Calculated properties

spinel HgAl2S4 / PBEsol / lowest optical phonon at the zone centre (negative if imaginary): 66.98 cm⁻¹ / mean lattice thermal conductivity at 300 K: 4.041 W/(m K) / mean lattice thermal conductivity at 300 K with a single isotope of each element: 4.057 W/(m K)
rock-salt HfN (Fm-3m), +0.8% uniaxial strain along [110] / PBEsol / lowest optical phonon at the zone centre (negative if imaginary): 496.7 cm⁻¹ / electron-phonon coupling constant λ: 0.727 / electrons' mean free path at 300 K: 5.955 nm
dyscrasite (Ag3Sb) (Pmm2, orthorhombic) / PET-MAD-S 1.6 (machine-learned potential) / lowest optical phonon at the zone centre (negative if imaginary): 45.92 cm⁻¹
Ta2WRu (P4/mmm, tetragonal) / r2SCAN / lowest optical phonon at the zone centre (negative if imaginary): 99.76 cm⁻¹ / resistivity from phonons at 300 K (in the basal plane): 11.14 μΩ cm / resistivity from phonons at 300 K (along c): 12.27 μΩ cm / electron-phonon coupling constant λ: 0.196 / electrons' mean free path at 300 K: 20.51 nm
omega-Ti, at 12 GPa / PET-OMat-S (machine-learned potential) / lowest optical phonon at the zone centre (negative if imaginary): 125.1 cm⁻¹
D022 TiAl3 (I4/mmm, tetragonal), +1.6% uniaxial strain along [001], other dimensions held / EAM (force field) (remark: doubtful: it relaxed to a cell whose proportions differ from the given one's by over 8%) / lowest optical phonon at the zone centre (negative if imaginary): 215.1 cm⁻¹
Ta2AsP (P-6m2, hexagonal) / PBE / lowest optical phonon at the zone centre (negative if imaginary): 149.7 cm⁻¹
NiIrZnSi (F-43m, cubic), at 6 GPa / PET-OMat-S (machine-learned potential) / lowest optical phonon at the zone centre (negative if imaginary): 141.5 cm⁻¹
SiO2 (I41/amd) / PBEsol / lowest optical phonon at the zone centre (negative if imaginary): 337.3 cm⁻¹ / mean lattice thermal conductivity at 300 K: 84.89 W/(m K) / lattice thermal conductivity across the c axis at 300 K: 87.57 W/(m K) / lattice thermal conductivity along the c axis at 300 K: 79.52 W/(m K) / mean lattice thermal conductivity at 300 K with a single isotope of each element: 86.03 W/(m K) [measured: SiO2 (P3221): thermal conductivity = 7.2 W/(m K) (in the basal plane, 295 K, lock-in micro-thermography); SiO2 (amorphous, fused quartz glass): thermal conductivity = 1.4 W/(m K); SiO2 (quartz, P3121): thermal conductivity = 0.104 W/(cm K) (single crystal, along c, 300 K, recommended values, high purity)]
Ag3In (Pmm2, orthorhombic) / PET-MAD-S 1.6 (machine-learned potential) / lowest optical phonon at the zone centre (negative if imaginary): 66.99 cm⁻¹
Pt2Si (I4/mmm), +2.25% shear strain between [100] and [001] / r2SCAN / lowest optical phonon at the zone centre (negative if imaginary): 137.1 cm⁻¹
Nb2Mo3 (R-3m, rhombohedral) / PBEsol / lowest optical phonon at the zone centre (negative if imaginary): 199.3 cm⁻¹ / resistivity from phonons at 300 K (in the basal plane): 5.075 μΩ cm / resistivity from phonons at 300 K (along c): 5.383 μΩ cm / electron-phonon coupling constant λ: 0.288 / electrons' mean free path at 300 K: 15.58 nm [measured: Nb0.4Mo0.6 (alloy, bcc, Im-3m): electron–phonon coupling constant = 0.31 (by McMillan's formula)]